Simulation summary

Li3MoO3H3 [R3]
functional: TM
theoretical bandgap energy: 3.09 eV

Li2MgHfS4 [I-4m2]
functional: HSE06
theoretical bandgap energy: 1.76 eV

CdHg3Se2STe [Cm]
functional: HSE12+SOC
theoretical bandgap energy: 0.38 eV

zinc-blende gallium antimonide [F-43m]
functional: B3PW91
theoretical bandgap energy: 0.96 eV
expt.: band gap = 0.81 eV (zincblende, 4 K)

MgWN2 [P63/mmc], -1% biaxial strain in the (0001) plane
functional: MN12-SX
theoretical bandgap energy: 1.87 eV

WTi4 [C2/m]
functional: r²SCAN
theoretical bandgap energy: 0.00 eV

AlP0.108As0.892 [F-43m], random alloy
functional: HSE06
theoretical bandgap energy: 2.09 eV

ScPdAuSn [F-43m]
functional: optB86b-vdW
theoretical bandgap energy: 0.00 eV

PdCu6Zn [Fm-3m]
functional: r²SCAN
theoretical bandgap energy: 0.00 eV

Ti3HfAl2C2 [P3m1]
functional: HSE06
theoretical bandgap energy: 0.00 eV

Na3Tl2I5 [R-3m]
functional: r2SCAN+rVV10
theoretical bandgap energy: 3.07 eV

Mo2ReSSe5 [Cm], -1.6% biaxial strain in the (001) plane
functional: r2SCAN+rVV10
theoretical bandgap energy: 0.00 eV

orthorhombic potassium cyanide [Pmmn], +4.5% shear deformation between [001] and [100]
functional: HSE06
theoretical bandgap energy: 6.92 eV

Cr8Ru [I4/mmm]
functional: r²SCAN
theoretical bandgap energy: 0.00 eV

tetragonal barium carbide [I4/mmm]
functional: LAK
theoretical bandgap energy: 2.04 eV

ScHf5P6 [C2/m]
functional: r²SCAN
theoretical bandgap energy: 0.00 eV

ZnHfN2 [I-42d]
functional: HSE06
theoretical bandgap energy: 3.24 eV

CuHg2AlSe4 [I-4]
functional: LDA
theoretical bandgap energy: 0.00 eV

Ba8Hf3Sb4O24 [I4/mmm]
functional: HSE06
theoretical bandgap energy: 5.21 eV

ScZn2Sn2 [Cmcm]
functional: r²SCAN
theoretical bandgap energy: 0.00 eV

ZrRuSn [P-62m]
functional: r²SCAN
theoretical bandgap energy: 0.00 eV

YCo2AsN [Cmcm]
functional: r²SCAN
theoretical bandgap energy: 0.00 eV

Sc2CrHfS6 [R3]
functional: r²SCAN
theoretical bandgap energy: 0.35 eV

tetradymite-type Bi2Te2Se [R-3m]
functional: evGW@r2SCAN
theoretical bandgap energy: 0.69 eV
expt.: band gap = 0.3 eV (kawazulite, rhombohedral tetradymite-type, single crystal, 295 K, infrared reflectance with Kramers-Kronig analysis)

PdPtAuCu2 [Cm]
functional: BEEF-vdW
theoretical bandgap energy: 0.00 eV

Tm2InTe [Cmcm]
functional: HSE06
remark: 4f levels left out
theoretical bandgap energy: 0.00 eV

Pb2VO2(SeO3)2Cl [P21]
functional: PBEsol
theoretical bandgap energy: 1.39 eV
expt.: Pb2VO2(SeO3)2Cl (monoclinic): band gap = 2.41 eV

B2PAs [I-42d]
functional: r²SCAN
theoretical bandgap energy: 1.36 eV

Nb3Sn2S5Se5 [P3m1]
functional: HSE06+D3(BJ)
theoretical bandgap energy: 0.00 eV

Ca2Ag(10-10) surface [P-62m], 7.1 Å slab
functional: HSE06
theoretical bandgap energy: 0.00 eV

C10H13NO3 [P-1]
functional: HSE06
theoretical bandgap energy: 3.28 eV

Zr2VTiSi4 [Pm]
functional: r²SCAN
theoretical bandgap energy: 0.00 eV